Calculated properties

rhombohedral Co$_{2}$AgSn$_{4}$ (space group R$\bar{3}$m) by PBEsol+DMFT → electronic heat capacity coefficient γ 10.899 mJ/(mol K²)
tetragonal Mg$_{2}$RhPd$_{2}$Zn$_{5}$ (space group P4/mbm) by r²SCAN → energy above hull 72 meV/atom, cohesive energy 2.85 eV/atom, states at Fermi level 0.32 per eV per atom, unenhanced Sommerfeld coefficient 7.6 mJ/(mol K²), density 7.45 g/cm³
tetragonal ordered CdSe$_{0.5}$Te$_{0.5}$ (space group I$\bar{4}$2d) by r²SCAN → lowest optical phonon at the zone centre (negative if imaginary) 38.34 cm⁻¹, mean linear thermal expansion coefficient at 300 K 4.675 10⁻⁶/K, mean Grüneisen parameter at 300 K 0.510, heat capacity at constant pressure at 300 K 48.58 J/(mol K), entropy at 298.15 K 91.02 J/(mol K)
rhombohedral LaNiO$_{3}$ (space group R$\bar{3}$c), +3% biaxial strain in the (0001) plane, other dimensions held by PBEsol+DMFT → electronic heat capacity coefficient γ 11.370 mJ/(mol K²); vs lab value: LaNiO3 (R-3c): Sommerfeld coefficient 11.7 mJ/(mol K²) (on a single crystal)
cubic Sr$_{6}$Ag$_{16}$N (space group Im$\bar{3}$m) by r²SCAN → energy above hull 0.0 meV/atom, cohesive energy 2.96 eV/atom, states at Fermi level 0.30 per eV per atom, unenhanced Sommerfeld coefficient 16.3 mJ/(mol K²), density 7.42 g/cm³
MoCo$_{2}$Pt, (100) slab, about 7 Å thick, with Ir for the outermost Co by PBEsol+DMFT → electronic heat capacity coefficient γ 20.672 mJ/(mol K²)
tetragonal Nb$_{6}$RuZn (space group I4/mmm) by r²SCAN → energy above hull 103 meV/atom, cohesive energy 5.87 eV/atom, states at Fermi level 0.73 per eV per atom, unenhanced Sommerfeld coefficient 13.76 mJ/(mol K²), density 8.84 g/cm³
(100) monoclinic Nb$_{2}$Al$_{3}$ surface (space group C2/m), 3.5 Å film by PBEsol+DMFT → electronic heat capacity coefficient γ 8.590 mJ/(mol K²)
orthorhombic BaAl$_{2}$Se$_{2}$S$_{2}$ (space group Cccm) by r2SCAN+rVV10 → isochoric heat capacity (50 K) 50.4 J/(mol K), isochoric heat capacity (100 K) 95.2 J/(mol K), isochoric heat capacity (200 K) 139.3 J/(mol K), isochoric heat capacity (298 K) 156.1 J/(mol K), isochoric heat capacity (600 K) 169.4 J/(mol K), isochoric heat capacity (1000 K) 172.9 J/(mol K)
Fe2ErSi2 (space group I4/mmm), +2% biaxial strain parallel to (001) by PBEsol+DMFT → electronic heat capacity coefficient γ 12.130 mJ/(mol K²)
TaW5Mo4 (space group P4/mmm), -1.5% biaxial strain in the (001) plane by PBEsol+DMFT → electronic heat capacity coefficient γ 12.51 mJ/(mol K²)
Tb3Al (space group Pm-3m) by r²SCAN → states at Fermi level 0.96 per eV per atom, unenhanced Sommerfeld coefficient 9.08 mJ/(mol K²), density 7.77 g/cm³, net moment without 4f moments 0.72 μB per formula unit
monoclinic InGeS$_{3}$ (space group C2/m) by r2SCAN+rVV10 → isochoric heat capacity (50 K) 32.5 J/(mol K), isochoric heat capacity (100 K) 66.5 J/(mol K), isochoric heat capacity (200 K) 101.0 J/(mol K), isochoric heat capacity (298 K) 112.5 J/(mol K), isochoric heat capacity (600 K) 121.5 J/(mol K), isochoric heat capacity (1000 K) 123.5 J/(mol K)
Au2Ni2AsP (space group P4mm) by PBEsol+DMFT → electronic heat capacity coefficient γ 8.802 mJ/(mol K²)
tetragonal LiPd$_{6}$Te (space group I4/mmm) by r2SCAN, harmonic → ratio of the lowest phonon gap's upper edge to its lower (1 if there is no gap) by r2SCAN 1.53, zero-point energy by r2SCAN 28.6 meV per atom, vibrational entropy at 298 K by r2SCAN 290.4 J/(mol K)
tetragonal Rh$_{5}$Ni (space group P4/mmm), -2% uniaxial strain along [001] by PBEsol+DMFT → electronic heat capacity coefficient γ 27.252 mJ/(mol K²)
hexagonal Ti$_{7}$Co$_{6}$B$_{8}$ (space group P6/m) by a learned potential, quasi-harmonic to first order, at constant pressure, on a structure that the potential relaxed and DFT didn't → heat capacity at constant pressure at 300 K by a learned potential 399 J/(mol K)
BiCO3 (space group R-3m) by r2SCAN+rVV10 → vibrational entropy (50 K) 16.0 J/(mol K), vibrational entropy (100 K) 43.0 J/(mol K), vibrational entropy (200 K) 85.5 J/(mol K), vibrational entropy (298 K) 116.0 J/(mol K), vibrational entropy (600 K) 181.5 J/(mol K), vibrational entropy (1000 K) 238.0 J/(mol K)
monoclinic Sb$_{2}$Se (space group C2/m) by r2SCAN+rVV10 → energy above hull 75 meV/atom, cohesive energy 2.85 eV/atom, states at Fermi level 0.32 per eV per atom, unenhanced Sommerfeld coefficient 2.25 mJ/(mol K²), density 6.52 g/cm³, formation energy with spin-orbit coupling -0.081 eV/atom
(110) monoclinic FeCoSb$_{4}$ surface (space group P2/m), 11.2 Å film by PBEsol+DMFT → electronic heat capacity coefficient γ 20.490 mJ/(mol K²)
orthorhombic SrPdCu$_{2}$Si (space group Imm2) by r²SCAN → energy above hull 130 meV/atom, cohesive energy 4.02 eV/atom, states at Fermi level 0.49 per eV per atom, unenhanced Sommerfeld coefficient 5.80 mJ/(mol K²), density 6.44 g/cm³
hexagonal Hf$_{6}$TiSb$_{2}$ (space group P$\bar{6}$2m) by r²SCAN → energy above hull 42 meV/atom, cohesive energy 5.68 eV/atom, states at Fermi level 0.34 per eV per atom, unenhanced Sommerfeld coefficient 7.11 mJ/(mol K²), density 11.64 g/cm³, formation energy with spin-orbit coupling -0.357 eV/atom
B19 TiAu (space group Pmma), -1.5% uniaxial strain along [010] by PBEsol+DMFT → electronic heat capacity coefficient γ 15.128 mJ/(mol K²)
YScPt6 (space group P4/mmm) by r²SCAN → energy above hull 6 meV/atom, cohesive energy 6.36 eV/atom, states at Fermi level 0.73 per eV per atom, unenhanced Sommerfeld coefficient 13.84 mJ/(mol K²), density 16.44 g/cm³, formation energy with spin-orbit coupling -1.041 eV/atom